DFT results

## 2H-CuScO2, Mg-for-Cu substitution
DFT-HSE06 results
transition level above valence band (+1/0): 2.64 eV
transition level below conduction band (+1/0): 1.03 eV
transition level above valence band (0/-1): 2.75 eV
transition level below conduction band (0/-1): 0.92 eV

## monoclinic K2CeMgTe4 (P2/m)
r²SCAN+rVV10 results
cohesive energy: 3.54 eV/atom
density: 4.54 g/cm³
formation energy with spin-orbit coupling: -1.293 eV/atom

## orthorhombic MgCrBO4 (Pnma)
r²SCAN+U results
mean Bader basin volume (Mg): 4.7 Å³
mean Bader basin volume (Cr): 7.8 Å³
mean Bader basin volume (B): 1.2 Å³
mean Bader basin volume (O): 12.5 Å³

## monoclinic Ca6La6NiGe11 (001) (P21/m)
DFT-r2SCAN results
work function: 2.3 eV

## tetragonal NaAgZnSiTe4 (I-4)
DFT (LDA) results
computed band gap: 1.0 eV

## monoclinic VO(AsO4) (Cc)
DD-r²SCANH with spin-orbit coupling results
excess of the least direct gap over the band gap by DD-r2SCANH: 0.00 eV

## monoclinic Ni2AgCu2Al5 (C2/m), +2.4% equibiaxial strain in (010), other strain components zero
DFT-PBEsol results
remark: doubtful
energy relative to the unstrained cell: 13.60 meV/atom

## orthorhombic AgCuS (Cmcm)
DFT-PBEsol results
lowest optical phonon at the zone centre (negative if imaginary): 32.88 cm⁻¹

## monoclinic Na2SnO3 (C2/c)
DFT-r2SCAN results
volume: 12 Å³/atom

## monoclinic Cs2PuV3F12 (C2/m)
DFT-HSE06 results
sizes of the largest moments within atomic spheres (Pu): 4.40 μB
sizes of the largest moments within atomic spheres (V): 2.26 μB

## orthorhombic CaRuO3 (Pnma)
DFT-r2SCAN results
remark: metallic, and in good metals electrons carry most of the heat
bulk over shear modulus: 2.34
longitudinal sound speed: 7.40 km/s
transverse sound speed: 3.86 km/s
mean sound speed: 4.32 km/s
Debye temperature: 573 K
minimum lattice thermal conductivity: 1.7 W/(m K)
observed: Debye temperature 370 K (calorimetric, from low-temperature T^3 term, 3 to 10 K)

## zinc-blende BP (F-43m), +3% shear strain between [110] and [001]
DFT-HSE06 results
remark: without LO-TO splitting
highest zone-center phonon: 859 cm-1
observed: unstrained BP (zinc blende, F-43m): highest zone-centre phonon 794 cm⁻¹ (300 K, Raman scattering)

## monoclinic GeO2 (Cc)
DFT-r2SCAN results
mean Bader basin volume (Ge): 7.9 Å³
mean Bader basin volume (O): 18.7 Å³

## triclinic Sr3Ge2B6O16 (P-1)
DFT-r2SCAN results
gap slope with pressure: 55.5 meV/GPa
computed gap slope with log volume: -4.96 eV
computed least direct gap slope with log volume: -5.01 eV
hydrostatic bulk modulus: 89.3 GPa

## trigonal LiGaSTe (P3m1)
r²SCAN+D3(BJ) results
volume: 22 Å³/atom

## A15 Ta3Au
CHGNet 0.3.0 (machine-learned potential) results
volume: 18 Å³/atom
observed: volume 17.78 Å³/atom (diffraction)

## hexagonal CdS (P63mc)
r²SCAN+SOC results
undoped Seebeck coefficient with scattering by density of states (900 K): -872 μV/K

## rhombohedral SnV3Br8 (R-3m)
r²SCAN+U+rVV10 results
energy above hull: 47 meV/atom
density: 4.49 g/cm³
formation energy with spin-orbit coupling: -1.062 eV/atom

## spinel Si3N4, B-for-Si substitution
r²SCAN, against HSE06's band edges results
defect's deepest level, from the nearer band edge: 1.67 eV
height of B's acceptor level above the valence-band top: 1.67 eV

## C-type Sc2O3, N-for-O substitution complexed with a Zr-for-Sc substitution
DFT-HSE06 results
remark: N_O–Zr_Sc(+5) has rearranged away from the named sites; N_O–Zr_Sc(+5) may not be converged; shallow levels aren't counted
highest stable charge: 5 e

## CuAu5Sn4 (I4), (110) surface, 11.8 Å film
PET-MAD-S 1.6 (machine-learned potential) results
surface energy: 0.6 J/m2

## PbHfxTi1−xO3 (x = 0.75)/LaScxY1−xO3 (x = 0.75) interface (substrate: PbHf0.75Ti0.25O3(001))
a dielectric-dependent hybrid+SOC results
remark: this method failed a lab check: barrier for electrons
electron barrier from the first layer into the second: 2.120 eV

## monoclinic BeGeAsP (Cc)
DFT-HSE06 results
computed band gap: 1.4 eV

## Lu4Zr3O12 (P1), O vacancy, site 1a at 0.57 0.12 0.46
r²SCAN with HSE06 band edges results
remark: further charges may be stable
zero phonon line (hole capture at charge +1): 3.77 eV
mean phonon energy (hole capture at charge +1): 49 meV
emission peak if radiative (hole capture at charge +1): 2.49 eV

## monoclinic Tb3Si2S8I (C2/c)
DFT-r2SCAN results
bulk over shear modulus: 2.38
longitudinal sound speed: 4.38 km/s
transverse sound speed: 2.27 km/s
mean sound speed: 2.54 km/s
Debye temperature: 267 K
minimum lattice thermal conductivity: 0.62 W/(m K)

## HfTiNbN3 (I4mm), at 1.5 GPa
SevenNet-0 (machine-learned potential) results
lowest optical phonon at the zone centre (negative if imaginary): 85.72 cm⁻¹

## monoclinic Ba2VF8 (C2/m)
r²SCAN+U results
electron density of states mass: 10 m_e
effective density of conduction states at 300 K: 8.5e+20 per cm³
distance to the next conduction band of its spin: 0.00 eV
distance to the conduction bottom of the other spin: 0.74 eV
hole mass: 14 m_e
hole density of states mass: 7.3 m_e

## Cu3VSe4 (P-43m)
DFT-r2SCAN results
energy above hull: 0.0 meV/atom
cohesive energy: 3.88 eV/atom
density: 5.32 g/cm³

## MoSi2-type TaNi2
PBEsol+SOC results
superconducting temperature at other mu star (0.10): 0.00 K
superconducting temperature at other mu star (0.16): 0.00 K

## monoclinic Ca2P6O17 (P21)
DFT-r2SCAN results
hole mass (at 4° from a): 4.0 m_e
hole mass (at 4° from the normal to the ab plane): 14 m_e

## monoclinic Ni2VSn (100) (C2/m), outermost layer a half-occupied layer of Sn, subsurface Ni
DFT-r2SCAN results
outer atoms move out from slab middle (Sn): -0.16 Å

## tetragonal Zr2NiPtCu2In2 (P-4m2)
DFT-r2SCAN results
reflectance (450 nm): 45 %
reflectance (550 nm): 43 %
reflectance (633 nm): 46 %
reflectance (650 nm): 47 %